Crystal, Space group, System, Functional, Remark, Result, experimental value
As1 Ca1 Cs1, No. 129, -, r2SCAN meta-GGA, -, density ρ 3.683 g/cc; mean nearest-neighbour (NN) spacing 3.234 Å; lattice parameter along the a axis 5.189 Å; lattice parameter c 8.303 Å; mean distance between the calcium site and the 4 closest atoms 2.978 Å, -
Rh6 Sc1 Ta1, No. 225, -, r2SCAN meta-GGA, -, bare Drude plasma energy 6.01 eV; energy of the lowest plasmon mode 9.91 eV; quasi-static Q_LSPR (−ε1/ε2) at 633 nm 0.19; solar absorptance of an opaque sample 35 %; T_vis of a 10 nm film 16 %; mean imaginary part of the interband dielectric function from 800 to 2500 nm 42, -
K₂HAsO₄·6H₂O, No. 9, -, r2SCAN meta-GGA, signs depend on the cell's orientation, SHG coefficient d13 -0.36 pm/V; SHG coefficient d31 -0.34 pm/V; SHG coefficient d32 -0.28 pm/V; SHG coefficient d11 -0.17 pm/V; SHG coefficient d33 -0.05 pm/V; SHG coefficient d12 0.04 pm/V, -
Al1 B1 Ca1 O4, No. 37, neutral oxygen vacancy, r2SCAN meta-GGA, -, change in total cell magnetization due to one vacancy 0.00 Bohr magnetons, -
KCuHfS3, Cmcm, -, r2SCAN shifted to the HSE06 gap, -, computed energy difference ΔE (absorption onset minus band gap) 0.07 eV; direct absorption onset at α = 10 μm⁻¹ 2.97 eV; α_dir(589 nm) 1.9 per μm; theoretical maximum power conversion efficiency of a 0.5 μm thick solar cell from direct absorption 24.6 %, -
dicobalt germanide, No. 62, "neutral cobalt vacancy, Co-rich growth conditions, 4c site at fractional coordinates (0.17, 0.25, 0.56)", r2SCAN meta-GGA, -, defect formation energy (no ionic relaxation) 0.53 eV; ΔM_net -0.5 Bohr magnetons, -
Ag3 Cl8 Na4, No. 12, -, r2SCAN meta-GGA, -, μ0M 0.011 T; spin polarisation P(EF) -55 %, -
NdS, Fm-3m, -, r2SCAN meta-GGA, -, DOS at the Fermi level 0.45 per eV per atom, -
lithium orthoantimonate, No. 13, -, r2SCAN meta-GGA, -, electric field gradient Vzz at Sb 6.47 ×10²¹ V/m²; Sb quadrupolar asymmetry parameter ηQ 0.43; magnitude of CQ(Sb) 84.9 MHz; highest NQR transition frequency for Sb 24.6 MHz, -
Ca3 Cd2 Tl1, No. 65, -, r2SCAN meta-GGA, -, electric field gradient Vzz at Cd -1.89 ×10²¹ V/m²; Cd quadrupolar asymmetry parameter ηQ 0.15; electric field gradient Vzz at Tl 6.37 ×10²¹ V/m²; Tl quadrupolar asymmetry parameter ηQ 0.02, -
zinc telluride, -, substitutional chlorine impurity at the tellurium site neighboring a substitutional chlorine impurity at the tellurium site, HSE06 hybrid DFT, the host may rearrange around Cl_Te–Cl_Te(-2); shallow levels aren't counted, lowest stable charge state q_min -2 e, -
Pnma Sr2Sn(100) on P2/c InTaO4(010), -, -, r2SCAN+rVV10 with HSE06 band edges, -, valence band discontinuity ΔEv (positive if higher in Sr₂Sn) 4.36 eV; conduction band discontinuity ΔEc (positive if higher in Sr₂Sn) -0.47 eV, -
"Ta₂O₅-TiO₂-Bi₂O₃ glass (36.1 mol% TiO₂ and 4.1 mol% Bi₂O₃, balance Ta₂O₅)", -, -, r2SCAN meta-GGA, a learned potential made the glass, static k value 20.944, -
CaRu2O6, P-31m, -, PBEsol+U, -, total (electronic + ionic) dielectric constant 20.5, -
CsLiMoO4, F-43m, -, r2SCAN shifted to the HSE06 gap, -, refractive index extrapolated to infinite wavelength 1.68; high-frequency dielectric constant 2.84; n(589 nm) 1.71; Abbe value 35; direct absorption onset at α = 1 μm⁻¹ 6.12 eV; computed energy difference ΔE (absorption onset minus band gap) 0.14 eV, "electronic permittivity 2.468 (cubic, point group -43m, single crystal, prism coupling with Sellmeier fit)"
CuAlF6, R-3, -, r2SCAN shifted to the HSE06 gap, -, direct absorption onset at α = 1 μm⁻¹ 3.88 eV; computed energy difference ΔE (absorption onset minus band gap) 0.06 eV; direct absorption onset at α = 10 μm⁻¹ 4.02 eV; α_dir(589 nm) 0.00 per μm; theoretical maximum power conversion efficiency of a 0.5 μm thick solar cell from direct absorption 0.1 %, -